First-principles data

Compound	Symmetry	System	Functional	Bulk modulus [GPa]	experiment
Ba₂InZrS₅	Cmc2₁, orthorhombic	-	r2SCAN+rVV10	47	-
Ta₂CuC	R-3m, rhombohedral	-	r2SCAN	208	-
HfPd5P	P4/mmm	-	r2SCAN	185	-
La₂ZrPd₉	P4/mmm, tetragonal	-	r2SCAN	135	-
CaAl3Si	I4mm	-	r2SCAN	64	-
LiInTeSe	I2₁2₁2₁, orthorhombic	-	r2SCAN+rVV10	32	-
CuP₂	P2₁/c, monoclinic	-	r2SCAN	99	-
Ca₂PdAu₃Cd₂	P3m1, trigonal	on the lattice of Ca2PdAu3In2	r2SCAN	73	-
cubic Laves phase UMn₂	-	-	r2SCAN	68	-
LaSeH	P-6m2, hexagonal	-	WC	80	-
Cs₂Te₃	Cmc2₁, orthorhombic	-	r2SCAN+rVV10	14	-
Pm₃TlN	Pm-3m, cubic	-	r2SCAN+rVV10	87	-
CaPdP	Pmc2₁, orthorhombic	-	PET-OMat-S (machine-learned potential)	79	-
La₂Zn₅Al₃	P-4m2, tetragonal	-	r2SCAN	76	-
LiB6C	Amm2	-	r2SCAN	203	-
Mg₂Ni₂Zn	Immm, orthorhombic	-	r2SCAN	94	-
YMn2AlO2(BO3)2	Pc	-	r2SCAN+U	140	-
Pb4Zr3TiO12	P1	-	r2SCAN	86	-
Y₇Cu₁₆TaO₃₂	P1, triclinic	-	r2SCAN+U	148	-
ZnNiF₅	P2₁/c, monoclinic	-	r2SCAN+U	70	-
CoTiTe	F-43m	-	LDA	159	-
ScF₃	Pm-3m, cubic	-	LDA	111	bulk modulus 60 GPa (powder, high-pressure diffraction in silicone oil)
SrRhAuGa₂	P4/nmm, tetragonal	-	r2SCAN	86	-
Sr₂LaF₇	P3m1, trigonal	-	r2SCAN	88	-
Zr₂RhCu	P2₁/m, monoclinic	-	r2SCAN	143	-
KBi2	Fd-3m	-	r2SCAN+rVV10	34	-
LaZrTaIr₂	I-4m2, tetragonal	-	r2SCAN	149	-
Mn₅FeGeGa	Amm2, orthorhombic	-	SevenNet-0 (machine-learned potential)	113	-
Cr₃GeC₂	P6₃/mmc, hexagonal	-	r2SCAN	151	-
LiSiB	F-43m, cubic	-	r2SCAN	121	-
Mg₂NiGa₃	R-3m, rhombohedral	-	PBEsol	82	-
TiNbMn₂Ni₄Sb₄	I-4, tetragonal	-	r2SCAN	127	-